Calculated properties

triclinic Zn2Ga4Al5 (P-1)
functional: DFT-r2SCAN
L* (CIELAB colour): 95
colour parameter a*: 0.00
CIE b*: 0.00
chroma (C*ab): 0.00

monoclinic CaV4O8 (C2/m)
functional: r2SCAN+U
ΔE_hull: 90 meV atom⁻¹
ρ: 3.75 g/cc

tetragonal Pd5SnP (P4/mmm)
functional: PBEsol with spin–orbit coupling
free-carrier plasma frequency: 4.4 eV
root-mean-square Fermi velocity: 0.53 ×10⁶ m/s
density of states at the Fermi level for both spins: 0.41 per eV per atom
electron–phonon coupling constant λ: 0.32
transport EPC parameter: 0.34
median phonon energy weighted by α_tr²F(ω)/ω: 12 meV

orthorhombic K3ScMo3O12 (Pca21)
functional: DFT-r2SCAN
average QTAIM atomic volume of K: 20.5 Å3
average QTAIM atomic volume of Sc: 8.4 Å3
average QTAIM atomic volume of Mo: 11.3 Å3
average QTAIM atomic volume of O: 18.7 Å3

monoclinic TiB3N4 (Pm)
functional: DFT-r2SCAN
D(E) averaged from about 0.2 eV below to about 0.2 eV above EF: 0.194 states/eV per atom

orthorhombic KAuS (Cmcm), p-type carriers
functional: r2SCAN with spin–orbit coupling
max. power factor/τ (T = 300 K): 12 ×10¹⁰ W/(m K² s)
max. power factor/τ (T = 600 K): 26 ×10¹⁰ W/(m K² s)
max. power factor/τ (T = 900 K): 38 ×10¹⁰ W/(m K² s)

triclinic C18H15Cl2NO3 (P-1)
functional: r2SCAN+rVV10
m*_DOS (electrons): 4.0 m₀
effective density of states in the conduction band at 300 K: 2e+20 per cm³
ΔE to next CB: 0.23 eV
effective mass of a hole (m*h): 3.9 m₀
hole density-of-states effective mass: 5.5 m₀
effective density of states in the valence band at 300 K: 3.3e+20 per cm³

tetragonal Cu5SnGe (P4/mmm)
functional: DFT-r2SCAN
elastic modulus c11: 181 GPa
elastic modulus c12: 73.6 GPa
elastic modulus c13: 105 GPa
elastic modulus c33: 164 GPa
elastic modulus c44: 50.3 GPa
elastic modulus c66: 20.3 GPa

orthorhombic CaBi5 (Cmmm)
functional: r2SCAN+rVV10
ρλ figure of merit along the worst transport axis: 20.9 ×10⁻¹⁶ Ω m²

orthorhombic RbGd2CuSeS3 (Cmcm)
functional: DFT-r2SCAN
mean Gd spin magnetic moment including the spin polarization it induces: 7 μB

triclinic Ag2InAlS2Se2 (P1)
functional: DFT-r2SCAN
wavenumber of the lowest-lying optical phonon at the Brillouin zone centre (negative if imaginary): 29.08 cm^-1

AlSrSiBaON glass (20 at.% Al, 12 at.% Sr, 10.2 at.% Si, 2.2 at.% Ba, 37.8 at.% O and 17.8 at.% N)
functional: r2SCAN+rVV10
remark: a learned potential made the glass; this method failed its lab check; its conductivities tend to be low
thermal conductivity (Allen-Feldman, 100 K): 0.369 W/(m·K)
thermal conductivity (Allen-Feldman, 150 K): 0.519 W/(m·K)
thermal conductivity (Allen-Feldman, 200 K): 0.625 W/(m·K)
thermal conductivity (Allen-Feldman, 250 K): 0.701 W/(m·K)
thermal conductivity (Allen-Feldman, 400 K): 0.828 W/(m·K)
thermal conductivity (Allen-Feldman, 500 K): 0.870 W/(m·K)

orthorhombic RbBa2GaSe4 (Pnma), temperature: 300
functional: DFT-r2SCAN
lattice thermal conductivity along the most conductive direction at 300 K (BTE, r2SCAN): 0.47 W/(m·K)
directionally averaged lattice thermal conductivity κl at 300 K for a monoisotopic composition (Peierls–Boltzmann equation, r2SCAN): 0.44 W/(m·K)
fractional four-phonon contribution to the inverse lifetime of heat-carrying phonons at 300 K from Boltzmann transport theory at the r2SCAN level: 12.8 %
phonon mean free path at which the normalized cumulative κL reaches 0.5 (BTE with r2SCAN, T = 300 K): 5.9 nm
phononic thermal conductivity κph parallel to the crystallographic a axis at 300 K from the BTE at the r2SCAN level: 0.47 W/(m·K)
component of the lattice thermal conductivity tensor along b at 300 K (DFT-r2SCAN, BTE): 0.43 W/(m·K)

Nb2AlSiAs2 (P-4m2)
functional: DFT-r2SCAN
E_form: -0.56 eV atom⁻¹

orthorhombic Hf2CuPd (Pmm2), SL with (m, n) = (3, 3)
functional: MVS
D(E) averaged from about 0.4 eV below to about 0.4 eV above EF: 0.492 states/eV per atom

tetragonal Y3Co2B2N3 (I4/mmm)
functional: DFT-r2SCAN
L* (CIELAB colour): 67
colour parameter a*: 0.00
CIE b*: 3
chroma (C*ab): 3

Nb2PdAl3 (P63/mmc)
functional: DFT-r2SCAN
Pd quadrupolar coupling magnitude: 94.3 MHz
max. NQR freq. (Pd): 28.3 MHz
principal EFG component Vzz at the Al site: -0.98 ×10²¹ V/m²
asymmetry parameter of the electric field gradient at Al: 0.64
Al quadrupolar coupling magnitude: 3.48 MHz
max. NQR freq. (Al): 0.979 MHz

hexagonal RbScO2 (P63/mmc)
functional: CAM-B3LYP
wavenumber of the lowest-lying optical phonon at the Brillouin zone centre (negative if imaginary): 68.15 cm^-1

K6OS2 (P-3m1)
functional: DFT-PBEsol
shear sound speed (polycrystalline): 2.468 km/s
θD^el: 274.8 K

hexagonal YbPd2Al3 (P6/mmm), migration of the Al vacancy, path: the easiest
functional: r2SCAN on a learned potential's paths
activation energy for migration: 0.90 eV

monoclinic ZrGeO4 (C2/m)
functional: SevenNet-0 (machine-learned potential)
atomic volume: 13.5 Å³/atom
measured: ZrGeO4 (I41/a): volume = 10.41 Å³/atom (diffraction)

rhombohedral Bi6SeO12 (R-3), N replacing O, at (0.04, 0.16, 0.89), Wyckoff 18f
functional: r2SCAN with HSE06 band edges
(3+/2+) thermodynamic transition level above the valence band edge: 0.70 eV
(3+/2+) thermodynamic transition level below the conduction band edge: 2.32 eV
(0/-) thermodynamic transition level above the valence band edge: 1.68 eV
(0/-) thermodynamic transition level below the conduction band edge: 1.35 eV

triclinic Lu4Hf3O12 (P-1)
functional: DFT-r2SCAN
average second-order on-site IFC of Lu atoms: 250 N/m
average second-order on-site IFC of Hf atoms: 373 N/m
average second-order on-site IFC of O atoms: 206 N/m

Ba2ZnTeO6 (Fm-3m), (110) surface
functional: DFT-r2SCAN
surface energy per unit area: 1.07 J/m^2

FeB-type HfSi, conduction-band electrons
functional: HSE06 with spin–orbit coupling
thermopower at 300 K for a doping level of 1e+18 cm⁻³: -21 μV/K
thermopower at 300 K for a doping level of 1e+19 cm⁻³: -21 μV/K
thermopower at 300 K for a doping level of 1e+20 cm⁻³: -22 μV/K
thermopower at 300 K for a doping level of 1e+21 cm⁻³: -23 μV/K

monoclinic Zn2Ti2SnO8 (C2/m)
functional: DFT-PBEsol
E_form: -2.24 eV atom⁻¹

TiSi2(010) [Cmcm]/cubic MgAl2O4(100) stack
functional: r2SCAN+rVV10
minimum atom–atom distance between film and substrate: 1.90 Å

rock-salt MnO (Fm-3m)
functional: DFT-PBEsol
E_form: -1.19 eV atom⁻¹
measured: formation enthalpy = -92 kcal/mol, or -1.99 eV/atom (manganosite, 298 K)

monoclinic TaPt2Cu2 (C2/m)
functional: DFT-r2SCAN
computed band-gap energy (incl. SOC): 0.00 eV

PbFCl-type YSF
functional: GW (G₀W₀@r2SCAN)
computed direct band gap: 2.95 eV
quasiparticle residue at the top of the valence band: 0.79
quasiparticle renormalization factor Z at the CBM: 0.82
computed band-gap energy (incl. SOC): 2.91 eV
computed direct band gap with SOC: 2.91 eV

monoclinic Mg8PtAu2 (C2/m)
functional: DFT-r2SCAN
imaginary part of the interband dielectric function at 0.5 eV: 86
imaginary part of the interband dielectric function at 0.75 eV: 42
imaginary part of the interband dielectric function at 1 eV: 31
imaginary part of the interband dielectric function at 1.25 eV: 24
imaginary part of the interband dielectric function at 1.5 eV: 17
imaginary part of the interband dielectric function at 2 eV: 19

rhombohedral LaFClI (R3m)
functional: HSE06+D3
wavenumber of the lowest-lying optical phonon at the Brillouin zone centre (negative if imaginary): 78.43 cm^-1